First-principles data

According to DFT (r2SCAN), Zr5Sb3 in P63/mcm has a plasma energy of 2.47 eV, a r.m.s. Fermi speed of 2.78 ×10⁵ m/s, a ρλ of 25.5 ×10⁻¹⁶ Ω m², a minimum plasma energy ħω_p of 2.00 eV, a highest plasma frequency ωp in any direction of 3.21 eV and a ρλ product along the best axis of 17.2 ×10⁻¹⁶ Ω m².

At the hybrid DFT (HSE06) level, bismuth iridium oxide (Bi6IrO12) in No. 148 shows a calculated Eg of 1.48 eV.

At the r2SCAN+U level, barium iron rhenium oxide (Ba2FeReO6) in No. 139 (remark: In frozen waves, with the same functional and other k-points, the mode nearest to the one at 408 cm⁻¹ lies at 391, so that frequency is doubtful) shows a pressure coefficient of the highest-frequency mode of 3.4 cm-1/GPa, a Grueneisen coefficient of the highest-lying vibrational mode of 0.60, a lowest mode gamma of vibrations at 50 cm-1 or higher of 0.52 and a B of 135 GPa. Measurements on Ba2FeReO6 (Fm-3m) find a bulk modulus of 152 GPa (powder, 295 K, synchrotron XRD in a diamond anvil cell to about 30 GPa).

At the DFT (r2SCAN) level, bismuth titanium ruthenium oxide (BiTiRuO6) in No. 149 shows a magnitude of ms(Ru) with SOC of 1.52 Bohr magnetons.